Mn3Sn (P63/mmc): calculated and measured properties

### C13
| source | value | notes |
|---|---|---|
| rVV10 | 74.6 GPa | calculated |
| r2SCANh | 46.9 GPa | calculated |
| optB88-vdW | 57.5 GPa | calculated |
| HSEsol | 47.5 GPa | calculated |
| GGA-PBE | 49.1 GPa | calculated |
| GGA-PBEsol | 89.8 GPa | calculated |
| rev-vdW-DF2 | 60.9 GPa | calculated |
| AM05 | 88.5 GPa | calculated |
| optB86b-vdW | 59.3 GPa | calculated |
| LDA | 116 GPa | calculated |
| BLYP | 53.9 GPa | calculated |
| PBE+D3 | 59.7 GPa | calculated |
| r²SCAN | 41.1 GPa | calculated |
| BEEF-vdW | 26 GPa | calculated |
| expt. | 18.1 GPa | hexagonal kagome, antiferromagnetic, single crystal, 300 K, resonant ultrasound spectroscopy |

### Lattice constant c
| source | value | notes |
|---|---|---|
| PBE+D3 | 4.332 Å | calculated |
| LDA | 4.184 Å | calculated |
| r²SCAN | 4.613 Å | calculated |
| revPBE+D3 | 4.338 Å | calculated |
| optB86b-vdW | 4.337 Å | calculated |
| AM05 | 4.265 Å | calculated |
| rVV10 | 4.354 Å | calculated |
| HSE06 | 4.778 Å | calculated |
| LAK | 4.699 Å | calculated |
| GGA-PBEsol | 4.267 Å | calculated |
| PBE0 | 4.773 Å | calculated |
| B3LYP | 4.788 Å | calculated |
| revPBE | 4.484 Å | calculated |
| GGA-PBE | 4.314 Å | calculated |
| expt. | 4.52 Å | Ni3Sn (D0_19) type, single-phase alloy near 21.4 at.% Sn, X-ray diffraction |

### C33
| source | value | notes |
|---|---|---|
| LDA | 364 GPa | calculated |
| r²SCAN | 152 GPa | calculated |
| RPBE | 126 GPa | calculated |
| GGA-PBEsol | 319 GPa | calculated |
| rev-vdW-DF2 | 241 GPa | calculated |
| optB88-vdW | 218 GPa | calculated |
| HSE06 | 109 GPa | calculated |
| vdW-DF3-opt2 | 249 GPa | calculated |
| PBE+D3 | 257 GPa | calculated |
| GGA-PBE | 217 GPa | calculated |
| revPBE+D3 | 256 GPa | calculated |
| HSEsol | 124 GPa | calculated |
| BLYP | 134 GPa | calculated |
| BEEF-vdW | 125 GPa | calculated |
| expt. | 165.3 GPa | hexagonal kagome, antiferromagnetic, single crystal, 300 K, resonant ultrasound spectroscopy |